First-principles data

Calculations on a sulfur substitutional on iodine (S(I)) in Cs2LiCrI6 in P-3m1 (1 in every 18 substituted) with r²SCAN yield a lattice parameter a of 8.161 Å, a unit cell dimension c of 6.947 Å, an average nearest-neighbor distance at the 2-coordinate dopant site of 2.365 Å and a volume change per atom of -1.058 %.
Calculations on a sheet of In2SeS (bilayer, parallel stacking, S above a hollow site) with r²SCAN+D3(BJ) yield a lattice parameter a of 3.942 Å, a mean nearest-neighbour distance of 2.583 Å, a separation of the outermost nuclei along the surface normal of 13.55 Å and a center-to-center interlayer distance of 8.319 Å.
With GGA-PBEsol, we obtain for CsBiGeS4 in P21/c a lattice parameter a of 6.558 Å, a b of 6.797 Å, a unit cell dimension c of 19.131 Å and an interaxial angle β of 112.59 degrees.
Calculations on a chromium substitutional on nickel (Cr(Ni)) (site 1 of 2) in trilayer nickelate La4Ni3O8 (1 in every 6 substituted) with r²SCAN yield a lattice parameter a of 3.978 Å, a unit cell dimension c of 26.11 Å, an average nearest-neighbor distance at the 4-coordinate dopant site of 1.971 Å and a volume change per atom of 1.599 %.
Calculations on monoclinic Cu2GeS3 with GGA-PBEsol yield a lattice parameter a of 6.385 Å, a b of 11.127 Å, a unit cell dimension c of 6.420 Å and an interaxial angle β of 109.13 degrees. Experiment gives Cu2GeS3 (Cc) a = 6.449, b = 11.319, c = 6.428 Å (on the paper's own axes).
With HSEsol, we obtain for CeVO4 in I41/amd a lattice parameter a of 7.334 Å and a unit cell dimension c of 6.427 Å. Experiment gives it a = 7.383, c = 6.485 Å (zircon).
With r²SCAN, we obtain for Pd2In in Pnma a lattice parameter a of 5.682 Å, a b of 4.210 Å, a unit cell dimension c of 8.325 Å, a ρ of 10.93 g/cm^3 and a mean nearest-neighbour distance of 2.736 Å.
Calculations on Ca3Mg6Sb2PAs3 in P31m with HSE yield a lattice parameter a of 7.684 Å, a unit cell dimension c of 7.246 Å, a ρ of 3.430 g/cm^3 and a mean nearest-neighbour distance of 2.740 Å.
With r²SCAN, we obtain for TaNb2Ni2Al7 in Cm (+1.5% uniaxial strain along [010]) a lattice parameter a of 13.51 Å, a b of 5.474 Å, a unit cell dimension c of 4.914 Å, a ρ of 6.165 g/cm^3, a mean nearest-neighbour distance of 2.646 Å and a minimum first-shell distance around Al of 2.591 Å.
With revTPSS, we obtain for WOCl4 in I4 (remark: it relaxed far from the starting structure) a lattice parameter a of 10.530 Å and a unit cell dimension c of 3.945 Å. Experiment gives it a = 8.48, c = 3.995 Å (crystal structure determination).
With GGA-PBEsol, we obtain for CsBrCl in C2/m a lattice parameter a of 21.85 Å, a b of 4.741 Å, a unit cell dimension c of 4.741 Å, a ρ of 3.437 g/cm^3, a mean nearest-neighbour distance of 2.876 Å and a mean nearest-neighbour (NN) distance of cesium for a coordination number of 5 of 3.427 Å.
Calculations on In5Ga3Te4Se4 in P3m1 (at 6 GPa) with HSE06+D3 yield a lattice parameter a of 3.906 Å, a unit cell dimension c of 32.05 Å, a ρ of 6.311 g/cm^3, a mean nearest-neighbour distance of 2.588 Å, a minimum first-shell distance around In of 2.549 Å and a maximum first-shell bond length around indium of 2.737 Å.